Simulation summary

## Cs2ZnSi (Cmcm), Zn-site Ga, 1/8 substitution
HSE06 results
calculated maximum bandgap in the neighbourhood of the Fermi energy: 0.743 eV
calculated energy gap between occupied and unoccupied states: 0.000 eV

## Ga2Al5N7 (R3m), N-site C (site 1 of 7), 14.3% C doping
r2SCAN results
remark: doubtful
calculated maximum bandgap in the neighbourhood of the Fermi energy: 1.677 eV

## BaCeN2 (P63/mmc), neutral Cu interstitial, 32-site supercell
HSE06 results
calculated maximum bandgap in the neighbourhood of the Fermi energy: 1.574 eV
calculated energy gap between occupied and unoccupied states: 0.000 eV

## LaPO4 (P21/c), O-site F (site 2 of 4), 1/16 substitution
HSE06 results
calculated maximum bandgap in the neighbourhood of the Fermi energy: 5.546 eV
calculated energy gap between occupied and unoccupied states: 1.583 eV
cell spin magnetic moment: 1 Bohr magnetons
maximum site-projected spin moment: 0.217 Bohr magnetons
measured: undoped LaPO4 (P21/c): band gap = 8.7 eV

## LiBeN (P21/c), N-site As, 1/16 substitution
r2SCAN+D3(BJ) results
calculated maximum bandgap in the neighbourhood of the Fermi energy: 2.769 eV
calculated energy gap between occupied and unoccupied states: 2.769 eV

## ZrGeO4 (C2/c), Zr-site Ta, 1/4 substitution
HSE06 results
calculated maximum bandgap in the neighbourhood of the Fermi energy: 3.692 eV
calculated energy gap between occupied and unoccupied states: 1.826 eV
cell spin magnetic moment: 1 Bohr magnetons
maximum site-projected spin moment: 0.769 Bohr magnetons

## MgMn2P2O8F2 (P1), neutral F vacancy defect (next to 2 Mn), 30-site supercell
r2SCAN results
remark: doubtful: the cell isn't fully relaxed
calculated maximum bandgap in the neighbourhood of the Fermi energy: 0.880 eV
calculated energy gap between occupied and unoccupied states: 0.287 eV

## KZn2BO3Br2 (R32)
r2SCAN+D3(BJ) results
calculated maximum bandgap in the neighbourhood of the Fermi energy: 4.251 eV
calculated energy gap between occupied and unoccupied states: 4.251 eV
measured: optical gap = 5.93 eV (UV absorption)

## chalcopyrite AgAlS2 (I-42d), Ag-site Hf, 1/8 substitution
r2SCAN50 results
remark: doubtful: the cell isn't fully relaxed
calculated maximum bandgap in the neighbourhood of the Fermi energy: 2.693 eV
calculated energy gap between occupied and unoccupied states: 0.000 eV
cell spin magnetic moment: 3 Bohr magnetons
maximum site-projected spin moment: 1.113 Bohr magnetons
measured: AgAlS2 (I-42d): band gap = 3.19 eV (the energy of the direct band-edge exciton, at 300 K, by thermoreflectance spectroscopy, on a single crystal)

## tetragonal zircon BiVO4 (I41/amd), In substituting for Bi, 1 in 8
evGW0@PBEsol results
calculated maximum bandgap in the neighbourhood of the Fermi energy: 4.402 eV
calculated energy gap between occupied and unoccupied states: 4.402 eV

## LaBiAl2O6 (Imm2)
r2SCAN+D3(BJ)-ATM results
calculated maximum bandgap in the neighbourhood of the Fermi energy: 3.898 eV
calculated energy gap between occupied and unoccupied states: 3.898 eV

## H6CdI2C2N2O2 (P-1), C-site Si, 1/4 substitution
HSE06+D3(BJ) results
calculated maximum bandgap in the neighbourhood of the Fermi energy: 4.234 eV
calculated energy gap between occupied and unoccupied states: 4.234 eV

## sphalerite ZnTe, Te-site S, 3.7% S doping
mBJ results
calculated maximum bandgap in the neighbourhood of the Fermi energy: 2.234 eV
calculated energy gap between occupied and unoccupied states: 2.234 eV
measured: undoped ZnTe (zincblende, F-43m): band gap = 2.3 eV

## HgZnC4N4S4 (P1), S-site Te, 1/8 substitution
PBEsol results
remark: doubtful: it relaxed to a cell whose proportions differ from the given one's by over 8%
calculated maximum bandgap in the neighbourhood of the Fermi energy: 2.285 eV
calculated energy gap between occupied and unoccupied states: 2.285 eV

## InGa5Se5S (Cm)
r2SCAN+D4 results
calculated maximum bandgap in the neighbourhood of the Fermi energy: 1.411 eV
calculated energy gap between occupied and unoccupied states: 1.411 eV

## Rb2CuVS4 (Fddd), Mo substituting for V, 1 in 4
HSE06 results
remark: doubtful
calculated maximum bandgap in the neighbourhood of the Fermi energy: 1.212 eV